* monoclinic Sr₃Pd₂Sn₄ [No. 12]: DFT-r2SCAN states at the Fermi level 0.24 per eV per atom
* chalcopyrite CuInS2 [I-42d]: vdW-DF volume 23.6 Å³/atom; vs lab value: volume = 21.04 Å³/atom (diffraction)
* tetragonal ZrNbBi [No. 139]: DFT-r2SCAN bulk modulus 111 GPa
* TaNbVRu [P4mm]: DFT-r2SCAN interband ε2 (0.5 eV) 69, interband ε2 (0.75 eV) 62, interband ε2 (1 eV) 51, interband ε2 (1.25 eV) 42, interband ε2 (1.5 eV) 32, interband ε2 (2 eV) 24
* chalcopyrite zinc germanium nitride: DFT-r2SCAN specific heat at 300 K 0.429 J/(g K)
* monoclinic potassium yttrium tungstate, electrons: HSE06 with spin–orbit coupling highest power factor over relaxation time (300 K) 12 ×10¹⁰ W/(m K² s), highest power factor over relaxation time (600 K) 20 ×10¹⁰ W/(m K² s), highest power factor over relaxation time (900 K) 23 ×10¹⁰ W/(m K² s)
* rhombohedral Li₄SrP₂ [No. 166]: HSE06 with spin–orbit coupling undoped conductivity over relaxation time (a, 900 K) 0.00046 ×10¹⁸ per Ω m s, undoped conductivity over relaxation time (c, 900 K) 0.00045 ×10¹⁸ per Ω m s
* monoclinic Rb₃YPu₂Te₆ [No. 12]: r2SCAN+rVV10 sizes of spin moments (with spin-orbit coupling, Pu) 4.79 μB
* AlₓGa₁₋ₓSb (x = 0.375)/Al₀.₁₂₅Ga₀.₈₇₅As₀.₁₈₇₅Sb₀.₈₁₂₅ on a (001) InAs substrate: HSE06 with spin–orbit coupling electron barrier from the first layer into the second -0.446 eV, hole barrier from the first layer into the second -0.028 eV, calculated first layer's gap 1.064 eV, calculated second layer's gap 0.590 eV
* cubic GeTiO₃ [No. 221]: AM05 median energy of the optical transitions 4.478 eV
* monoclinic K₃OsBr₂F₆ [No. 12]: DFT-r2SCAN energy of formation -2.21 eV/atom
* trigonal GaAlSeS [No. 156]: r2SCAN+rVV10 and r2SCAN (remark: signs depend on the cell's orientation) piezoelectric stress coefficient (e15) -0.01 C/m², piezoelectric stress coefficient (e22) 0.04 C/m², piezoelectric stress coefficient (e31) 0.05 C/m², piezoelectric stress coefficient (e33) -0.13 C/m²